With r2SCAN+SOC, we obtain for conduction electrons in ordered WSe₀.₅S₁.₅ (P-6m2) (remark: The undoped crystal's own electrons and holes change the coefficient by 10 μV/K or more up to 10¹⁸ per cm³ at 900 K, and the second set's often at heavier doping and lower temperature too. Those values hang on the gap, and on giving electrons and holes the same relaxation time. r2SCAN usually makes a gap too narrow. HSE06 gives these bands a gap of 1.14 eV) a Seebeck coefficient at 900 K (doping 1e+18 per cm³) of -505 μV/K, a Seebeck coefficient at 900 K (doping 1e+19 per cm³) of -517 μV/K, a Seebeck coefficient at 900 K (doping 1e+20 per cm³) of -324 μV/K and a Seebeck coefficient at 900 K (doping 1e+21 per cm³) of -144 μV/K. Calculations on Zr₃InC (Cmcm) with r²SCAN yield an elastic constant (C11) of 252 GPa, an elastic constant (C12) of 82.8 GPa, an elastic constant (C13) of 79.4 GPa, an elastic constant (C22) of 182 GPa, an elastic constant (C23) of 78.1 GPa and an elastic constant (C33) of 261 GPa. Calculations on Bi₂Sb₃ (Cm) with r2SCAN+rVV10 yield a mean Bader charge (Bi) of 0.24 e and a mean Bader charge (Sb) of -0.16 e. Calculations on Ca₃YV₄O₁₂ (Pm) with r2SCAN+U yield a log moment slope with log volume of 0.53 and a hydrostatic bulk modulus of 194 GPa. Calculations on Zr₂AuCu (P4/mmm) with PBEsol yield a lowest optical phonon at the zone centre (negative if imaginary) of 59.63 cm⁻¹. With r²SCAN, we obtain for YFeNi (Imma) a width of hyperbolic range of 0.00 eV and a mean interband ε2 from 800 to 2500 nm of 39. Calculations on AgHg₂GaSe₂S₂ (Cm) with PET-MAD-S 1.6 (machine-learned potential) yield a lowest optical phonon at the zone centre (negative if imaginary) of 16.40 cm⁻¹. With r²SCAN, we obtain for CsIn(TeO₃)BrCl (P-1) (temperature: 300) a lattice thermal conductivity in its best direction at 300 K by the Boltzmann equation in r2SCAN of 0.71 W/(m K), a mean lattice thermal conductivity with one isotope of each element at 300 K by the Boltzmann equation in r2SCAN of 0.50 W/(m K), a share of the heat-carrying phonons' scattering that is by four-phonon collisions at 300 K by the Boltzmann equation in r2SCAN of 19.9 %, a free path beyond which half of the heat is carried at 300 K by the Boltzmann equation in r2SCAN of 4.9 nm, a lattice thermal conductivity along a at 300 K by the Boltzmann equation in r2SCAN of 0.46 W/(m K) and a lattice thermal conductivity along b at 300 K by the Boltzmann equation in r2SCAN of 0.69 W/(m K). With r²SCAN, we obtain for LaCo₄Ga₆ (P-6m2) a net moment of 0.00 μB per atom. With HSE06, we obtain for CoB (Cmcm) a lowest optical phonon at the zone centre (negative if imaginary) of 161.2 cm⁻¹. With r²SCAN, we obtain for Nb5Mo (Cmmm) (-2.4% uniaxial strain along [010]) (remark: without LO-TO splitting) a top optical phonon of 233 cm⁻¹. Calculations on the SmIrSb (100) surface (Pnma) with r2SCAN+rVV10 yield a work function of 2.53 eV. Calculations on Cs₃Tl₃SrBr₈ (R-3m) with r2SCAN+rVV10 yield an energy above hull of 56 meV/atom, a cohesive energy of 3.19 eV/atom, a density of 4.46 g/cm³ and a formation energy with spin-orbit coupling of -1.606 eV/atom. With r²SCAN, we obtain for AgAu₄Sn (C2/m) a unscreened plasma energy of free electrons of 7.17 eV, a least unscreened plasma energy over polarisations of 6.81 eV, a plasmonic quality −ε1/ε2 at 633 nm of 1.4, a sunlight absorbed by an opaque piece of 22 %, a daylight through a 10 nm film of 30 % and a width of hyperbolic range of 0.00 eV. Calculations on Pu₂Te₄O₁₁Cl₂ (P-1) with r2SCAN shifted to the HSE06 gap yield a refractive index at 589 nm (at 19° from b) of 1.97, a refractive index at 589 nm (at 27° from a) of 2.09 and a refractive index at 589 nm (at 57° from c) of 2.16. With r²SCAN, we obtain for Cu2CdGeS4 (I-42m) a volume of 19.8 Å³ per atom. In the lab, Cu2CdGeS4 (Pmn21) shows a volume of 19.85 Å³/atom (diffraction). With r²SCAN, we obtain for NbCrB (Pnma) (remark: metallic, and in good metals electrons carry most of the heat) a bulk over shear modulus of 1.52, a longitudinal sound speed of 8.25 km/s, a transverse sound speed of 4.88 km/s, a mean sound speed of 5.41 km/s, a Debye temperature of 714 K and a minimum lattice thermal conductivity of 2.0 W/(m K). Calculations on Mg₂ZnIn (I4/mmm) with r²SCAN yield a reflectance (450 nm) of 84 %, a reflectance (550 nm) of 82 %, a reflectance (633 nm) of 76 % and a reflectance (650 nm) of 75 %. With r2SCAN with HSE06 band edges, we obtain for a F interstitial in anatase TiO₂ (I4₁/amd) (at the chemical potential limit most favorable to the defect) a formation energy with Fermi level at valence band top (charge +1) of 0.22 eV, a formation energy with Fermi level at valence band top (charge 0) of 3.13 eV and a formation energy with Fermi level at valence band top (charge -1) of 4.59 eV. Calculations on TiPd5In4 (P4/mmm) with r²SCAN yield a resistivity times mean free path along worst axis of 57.1 ×10⁻¹⁶ Ω m². Calculations on chalcopyrite CdGeAs₂ with HSE06 yield a lattice constant a of 5.984 Å and a lattice constant c of 11.311 Å. As measured, it has a = 5.943, c = 11.217 Å (tetragonal). With r²SCAN, we obtain for CaScIn₂ (P4/mmm) a mean Bader basin volume (Ca) of 15.2 Å³, a mean Bader basin volume (Sc) of 13.7 Å³ and a mean Bader basin volume (In) of 35.6 Å³. Calculations on NiNb2O6 (Pbcn) with Boltzmann equation in r2SCAN+U yield a share of the lattice thermal conductivity that is tunnelling between modes at 300 K by the Boltzmann equation in r2SCAN+U of 9.00 % and a mean width of the phonons, as a share of their frequency, at 300 K by the Boltzmann equation in r2SCAN+U of 1.80 %. Calculations on holes in Ag3NSeO3 (R3c) with r2SCAN+SOC (remark: The undoped crystal's own electrons and holes change the coefficient by 10 μV/K or more up to 10¹⁹ per cm³ at 900 K, and the second set's often at heavier doping and lower temperature too. Those values, of which some even have their sign reversed, hang on the gap, and on giving electrons and holes the same relaxation time. r2SCAN usually makes a gap too narrow. HSE06 gives these bands a gap of 1.84 eV) yield a highest power factor over relaxation time (300 K) of 20 ×10¹⁰ W/(m K² s), a highest power factor over relaxation time (600 K) of 25 ×10¹⁰ W/(m K² s) and a highest power factor over relaxation time (900 K) of 28 ×10¹⁰ W/(m K² s).